Simulation summary

r2SCAN gives ZrSc6Sr7O18 [R-3, no. 148] a volume per atom of 14.5 Å3/atom.
r2SCAN predicts that FeB2 [P63/mmc] has a volume per atom of 7.6 Å3/atom. In the lab, FeB2 (P6/mmm) shows a volume of 8.12 Å³/atom (diffraction).
HSE06 + spin-orbit coupling predicts that CuPt-ordered Ga2AsP [R3m, no. 160] has a σ/τ at zero doping and T = 900 K of 0.00010 ×10¹⁸ per Ω m s.
r2SCAN+U+rVV10 shifted to the HSE06 gap gives V3SBr7 [Cm] a theoretical E_onset − Eg of 0.08 eV, a direct absorption edge (α = 10 μm⁻¹) of 2.63 eV, a direct contribution to the absorption coefficient at 589 nm of 0.00 per μm and a photovoltaic efficiency limit of a 0.5 μm film from direct optical transitions of 18.5 %.
r2SCAN+rVV10 gives Pa2LiRb3S6 [C2/m, no. 12] an E_above_hull of 15 meV atom⁻¹, an atomization energy per atom of 4.78 eV per atom, a D_calc of 4.59 g/cc and an energy of formation including the spin-orbit interaction of -1.756 eV per atom.
r2SCAN+rVV10 gives Tl2TiI4Br2 [C2/m] an electron effective mass m* of 1.60 m_e.
r2SCAN predicts that Nb3SnH [Ama2] has a formation enthalpy of -0.30 eV per atom.
r2SCAN predicts that BiIn [P4/nmm, no. 129] has a unit cell dimension a of 4.873 Å, a length of lattice vector c of 5.310 Å, a D_calc of 8.529 g/cc, a mean nearest-neighbour distance of 3.088 Å and a shortest interatomic distance involving Bi of 3.088 Å. Measurements on BiIn (P4/nmm) find a = 5.012, c = 4.779 Å (PbO type, neutron powder diffraction).